Calculated properties

1. Ga2CuAsSe2 (I-4m2), at 600 kelvin: r²SCAN median mean free path (MFP) of heat-conducting phonons 55 nm, median group velocity vg of the heat carriers 2.3 km/s, median τ of heat-carrying phonons 19 ps
2. Ca2Ir4ZnSi3 (P-4m2): r²SCAN 5d orbital population per Ir atom (occupied states) 8.3, occupied Ir 5d band center relative to the Fermi level -3.21 eV, 3d orbital population per Zn atom (occupied states) 9.9, occupied Zn 3d band center relative to the Fermi level -7.49 eV, 3p orbital population per Si atom (occupied states) 3.0, occupied Si 3p band center relative to the Fermi level -4.33 eV
3. BiAuBa2 (Fm-3m): PET-OMat-S (machine-learned potential) lowest zone-center optical phonon frequency (negative if imaginary) 29.59 cm⁻¹
4. Y4NiMn3O12 (P-1): r2SCAN+U absolute difference between majority- and minority-spin VBM energies 1.78 eV, CBM offset between the two spin channels 1.28 eV
5. NiTa4P (P4/mcc): r²SCAN compression modulus 235 GPa
6. InZnAgSe3 (Cm), N incorporated on the Se sublattice, lattice site 2a (0.18 0 0.94), growth environment most favourable for its incorporation: r2SCAN+rVV10 with HSE06 band edges formation energy with the Fermi level at midgap 2.79 eV
7. VAlSiBO6 (P2_1/c), double counting: following, bands: r2scan, kelvin: 600: r2SCAN+DMFT at 600 K spectral weight on magnetic ions normalised to the total at the poorer edge of the DMFT energy gap, assigned 0 if there is no gap or a broad band sets it 90 %
8. Ni5CoRh4 (C2/m), (100) facet, film thickness 12.8 Å: HSEsol largest atomic spin magnetic moment 2.372 μ_B
9. ZnBa2TeO6 (R-3m): r²SCAN bulk modulus B 117 GPa [observed: bulk modulus = 108 GPa (12-layer polytype, powder, synchrotron X-ray diffraction in a diamond anvil cell with neon)]
10. NpZnBa2S5 (Cmc2_1): r2SCAN+rVV10 effective mass of electrons 16.00 mₑ
11. Au5Ta (P-62m), (10-10) facet, film thickness 4.3 Å: HSE06 theoretical bandgap 0.00 eV
12. BiTeI (P3m1), on the r2SCAN+rVV10 structure: B3LYP (remark: it relaxed far from the starting structure) theoretical direct gap Eg^dir 2.09 eV [observed: BiTeI (P-3m1): band gap = 0.38 eV]
13. diyttrium tricarbonate (Y2(CO3)3) (I2_13), interstitial Cu atom: r2SCAN with HSE06 band edges (remark: further charges may be stable) zero-phonon line for hole capture in charge state -1 4.79 eV, lattice relaxation energy for hole capture by the -1 charge state 1.42 eV, ⟨ħω⟩ (h⁺ capture, initial q = -1) 81 meV, classical hole capture barrier (q = -1) 2.00 eV, free-to-bound emission peak (radiative hole capture, initial q = -1) 3.37 eV, full width at half maximum of the emission band at room temperature for hole capture at charge -1 0.83 eV
14. crystalline NiW gate electrode on a-HfO2: r²SCAN (remark: a learned potential made the glass; this method failed its lab check) EWF 4.287 eV
15. lithium aluminum molybdate (LiAlMo2O8) (P-1): r²SCAN formation energy relative to the convex hull 0.0 meV/atom, atomisation energy per atom 5.69 eV atom⁻¹, ρ_calc 3.92 g/cm3 [observed: density = 3.81 g/cm³ (single crystal, X-ray density, X-ray diffraction)]
16. a-Zr-Hf-Si-O (cation ratio Zr:Hf:Si = 74:20:6): r2SCAN+rVV10 (remark: a learned potential made the glass) cv (harmonic, 100 K) 0.158 J g⁻¹ K⁻¹, cv (harmonic, 150 K) 0.248 J g⁻¹ K⁻¹, cv (harmonic, 200 K) 0.318 J g⁻¹ K⁻¹, cv (harmonic, 250 K) 0.370 J g⁻¹ K⁻¹, cv (harmonic, 300 K) 0.408 J g⁻¹ K⁻¹, cv (harmonic, 400 K) 0.457 J g⁻¹ K⁻¹